First-principles data

formula	space group	system	experimental value	method	result
AgGa2Pt2	P-3m1	with the lattice vectors of Pt2ZnGa2	-	r2SCAN meta-GGA	mean distance to the nearest neighbour 2.488 Å; mean distance from the Ag site to its 6 nearest neighbours 2.659 Å
cubic perovskite MnO3Sr	-	-	-	r2SCAN + SOC	orbital moments (spins along [111], Mn) -0.018 μB; orbital moments (spins along [1 −1 0], Mn) -0.018 μB
HNdOSe	P2_1/m	-	-	r2SCAN meta-GGA	distance to the next valence band 0.06 eV
Ag5Cl8Ga	I-4	-	-	r2SCAN+rVV10	energy above hull 100 meV/atom; cohesive energy 2.89 eV/atom; density 3.93 g/cm³
Bi2La3S	P-3m1	-	-	r2SCAN+rVV10	states at the Fermi level per eV per atom of its element (La 5d) 0.52; states at the Fermi level per eV per atom of its element (La 4f) 0.10; states at the Fermi level per eV per atom of its element (Bi 6s) 0.003; states at the Fermi level per eV per atom of its element (Bi 6p) 0.11; states at the Fermi level per eV per atom of its element (S 3p) 0.041
GdI6K3	C2	-	-	r2SCAN+rVV10	net magnetic moment 0.70 μB/atom
RhAuZn	P63/mmc	-	-	r2SCAN meta-GGA	interband ε2 (3 eV) 9.8; interband ε2 (5 eV) 5.2
zinc telluride (110) on a sodium bromide (100) substrate	-	-	-	r2SCAN+rVV10	work of separation 0.218 J/m²; shortest distance across 2.78 Å; interface dipole 0.753 eV
BaCCl2N2Sr	Cm	-	-	r2SCAN meta-GGA	energy above hull 8 meV/atom; cohesive energy 5.19 eV/atom; density 3.46 g/cm³
cristobalite-like BO4P	-	B_i defect	-	r2SCAN with HSE06 band edges	transition level below conduction band (0/-1) 2.78 eV; transition level below conduction band (-1/-2) 2.47 eV; transition level below conduction band (-2/-3) 1.65 eV
Al5Co4Pt	P4/mmm	-	-	DFT (PBEsol)	volume 11.9 Å³/atom
Bi2MgPd2Ti	I-42d	-	-	r2SCAN meta-GGA	electron mass (in the ab plane) 0.82 m_e; electron mass (along c) 0.46 m_e
H3O4P	P2_1/c	-	volume 9.25 Å³/atom (295 K, diffraction)	revPBE+D3	volume 10.1 Å³/atom
yttrium diboride (11-20) on a Co2AlSi2(01-11) substrate	-	-	-	r2SCAN+rVV10	work of separation 3.35 J/m²; shortest distance across 2.03 Å; contact potential -1.63 eV
CrLaSi2	Cmcm	-	-	r2SCAN meta-GGA	states at the Fermi level 0.37 per eV per atom
Ge6Ni5Pd3Sn2Sr4	Fmm2	with the lattice vectors of Sr4Pd3Au5Sn2Ge6	-	r2SCAN meta-GGA	density of states within about 0.4 eV of the Fermi level 0.585 states/eV per atom